Simulation summary

Calculations on ZnMoN₂ in P6₃/mmc, hexagonal (under biaxial strain of +1.5% in the (101̄0) plane) with PBEsol yield an energy relative to the unstrained cell of 6.902 meV/atom and a mean in-plane stress, positive in tension of 7.393 GPa. With r2SCAN+rVV10, we obtain for SrPdBr₅ in C2/c, monoclinic a mean Bader charge (Sr) of 1.61 e, a mean Bader charge (Pd) of 0.63 e and a mean Bader charge (Br) of -0.45 e. Calculations on Al₂In in Pmmn, orthorhombic with PBEsol yield an energy of formation of 0.12 eV/atom. Calculations on Rh₂PtCoAl₄ in R3̄m, rhombohedral with LDA yield a density of states within about 0.2 eV of the Fermi level of 0.698 states/eV per atom, a spin polarisation near the Fermi level of 3.36 % and a largest spin moment on one atom of 0.195 μB. With HSE06+BSE, we obtain for H₂HgNBr in Pmma, orthorhombic a binding energy of the lowest direct exciton of 0.462 eV and a refractive index at 589 nm with excitons of 2.167. Calculations on Sc₆AuAl₃ in P2₁/m, monoclinic with r2SCAN yield a plasma frequency of 1.54 eV, a rms Fermi velocity of 1.78 ×10⁵ m/s, a resistivity times mean free path of 40.3 ×10⁻¹⁶ Ω m², a lowest plasma frequency of 1.21 eV, a highest plasma frequency of 1.89 eV and a resistivity times mean free path along best axis of 26.5 ×10⁻¹⁶ Ω m². Calculations on α-tin(II) sulfide with PBEsol (remark: doubtful: it relaxed to a cell whose proportions differ from the given one's by over 8%) yield a lowest optical phonon at the zone centre (negative if imaginary) of 38.42 cm⁻¹, a mean lattice thermal conductivity at 300 K of 2.046 W/(m K) and a mean lattice thermal conductivity at 300 K with a single isotope of each element of 2.081 W/(m K). In experiments on SnS (Pnma), the thermal conductivity is 2.42 W/(m K) (single crystal, 300 K, light flash and DSC). With r2SCAN, we obtain for SrMgAu₂Ga₂ in P3̄m1, trigonal a calculated band gap of 0.00 eV.